Simulation summary

According to HSE06+D3, C6H2B2Cl2O4 (space group P-1, no. 2) has a computed Eg of 4.60 eV.

According to PBEsol, Li4AuCl3 (space group Pm-3m) has a computed Eg of 3.42 eV.

At the DD-r2SCANH level, PtFr2H2 (space group I4/mmm, no. 139) shows a computed Eg of 2.54 eV.

At the LDA level, FePSe (space group P21/c) (+1.5% uniaxial strain along [001]) shows a computed Eg of 0.28 eV.

According to HSE06, CaIn2Sn (space group P4/mmm) has a computed Eg of 0.00 eV.

According to HSE06, CdZnTe2 (space group Pmm2) has a computed Eg of 1.72 eV.

At the B3LYP level, perite (BiPbO2Cl) (at the r²SCAN equilibrium geometry) shows a computed Eg of 3.57 eV. Experimentally, BiPbO2Cl (Cmcm) has an optical gap of 2.45 eV (at an unstated temperature, by diffuse reflectance, on a powder).

According to r2SCAN+rVV10, Ag2BaCl8 (space group I422, no. 97) has a computed Eg of 0.79 eV.

At the r2SCAN level, Se2S (space group P2/c, no. 13) shows a computed Eg of 1.38 eV.

At the HSE06 level, CuAgBaGeTe4 (space group P31, no. 144) shows a computed Eg of 1.11 eV.

According to HSE06, the (100) surface of CaPd2SiP (space group I4mm) (6.2 Å film) has a computed Eg of 0.00 eV.

At the HSE06 level, NiLaSb (space group P63/mmc, no. 194) shows a computed Eg of 0.00 eV.

According to HSE06, PuIn2CeSe4 (space group P2/m, no. 10) has a computed Eg of 1.50 eV.

According to HSE06, AuSiAs (space group R3m, no. 160) has a computed Eg of 1.33 eV.

According to HSE06, HfLi2K2Se4 (space group C2/m, no. 12) has a computed Eg of 1.87 eV.

According to r2SCANh, SnAg2SeSTe (space group Cc, no. 9) has a computed Eg of 1.02 eV.